Simulation summary

| Formula | Symmetry | Case | measured | Functional | Result |
|---|---|---|---|---|---|
| La8AuAl2 | C2/m | - | - | r²SCAN | C46 0.6 GPa |
| Al2SiTe(100) | I-42d | - | - | r2SCAN+rVV10 | surface energy γ 0.9 J/m^2 |
| GaAl2N3 | I-4m2 | - | GaAl2N3 (alloy, P63mc): band gap = 4.87 eV (film, optical transmittance and reflectance) | RS-DDH | computed energy band gap 4.9 eV |
| Ba4SrSb3O12 | Im-3m | - | - | r²SCAN | average QTAIM atomic volume of Ba 23.3 Å^3; average QTAIM atomic volume of Sr 14.1 Å^3; average QTAIM atomic volume of Sb 10.0 Å^3; average QTAIM atomic volume of O 14.1 Å^3 |
| CaAl4O7 | Pmn2_1 | - | - | r2SCAN shifted to the HSE06 gap | direct absorption onset at α = 1 μm⁻¹ 5.98 eV; computed E_onset − Eg 0.40 eV; direct absorption onset at α = 10 μm⁻¹ 6.92 eV; direct absorption coefficient at 589 nm 0.00 per μm; ideal solar cell efficiency for a 0.5 μm thick absorber with direct absorption only 0.0 % |
| Ti0.5V1.5GaC | P6_3/mmc | substitutionally disordered alloy | - | r²SCAN | volume per atom 12 A^3/atom |
| SrPd4As2 | P4_2/mnm | - | - | r²SCAN | shear modulus 42.7 GPa; Young's modulus 114 GPa; Poisson's ratio 0.34; ρ_calc 8.77 g/cm^3; bulk modulus 119 GPa; elastic anisotropy index Aᵁ 0.39 |
| NbTeSe2 | P2/m | - | - | r2SCAN+rVV10 | unscreened Drude plasma frequency ħω_p 3.80 eV; minimum Drude plasma frequency over polarization directions 1.43 eV; lowest plasmon frequency 19.59 eV; Q_LSP (−ε′/ε″) at 633 nm 0.49; solar absorptivity of the opaque material 47 % |
| LiGdCu2F8 | I222 | - | - | r²SCAN | volume per atom 12 A^3/atom |
| LaY2Au2Zn2Si4 | Immm | - | - | r²SCAN | real part of the dielectric function at 633 nm 5.5; imaginary part of the dielectric function at 633 nm 18 |
| ordered Sr0.5Ca1.5Ge | Pmc2_1 | B substituting for Ge (B_{Ge}), site 2a at 0 0.36 0.76, in the growth that favours it most | - | r2SCAN with HSE06 band edges | charge-state +1 formation energy (EF at the VB maximum) 1.82 eV; charge-state 0 formation energy (EF at the VB maximum) 1.87 eV; charge-state -1 formation energy (EF at the VB maximum) 2.36 eV |
| C-type Y2O3 | - | vacancy–H complex (v_{O}–H_{i}) | - | r²SCAN | metastable (3+/2+) CTL above the VBM 2.01 eV |
| monoclinic Bi2O3 | - | holes in the valence band | - | HSE06+SOC | (PF/τ)_max (300 K) 8.0 ×10¹⁰ W/(m K² s); (PF/τ)_max (600 K) 20 ×10¹⁰ W/(m K² s); (PF/τ)_max (900 K) 28 ×10¹⁰ W/(m K² s) |
| WSeS | P-6m2 | - | WSeS (alloy, P63/mmc): optical gap = 1.77 eV (1 layer, micro-photoluminescence peak) | HSE06 | computed minimum direct energy gap 1.20 eV |
| Co2B3 | P6_3/mmc | - | - | r2SCAN+rVV10 | computed energy band gap 0.0 eV |
| Pb2Cu3O2(NO3)2(SeO3)2 | Cmc21 | - | - | r2SCAN+U+rVV10 | ⟨q_Bader⟩(Pb) 1.52 e; ⟨q_Bader⟩(Cu) 1.17 e; ⟨q_Bader⟩(N) 0.88 e; ⟨q_Bader⟩(Se) 2.13 e; ⟨q_Bader⟩(O) -0.90 e |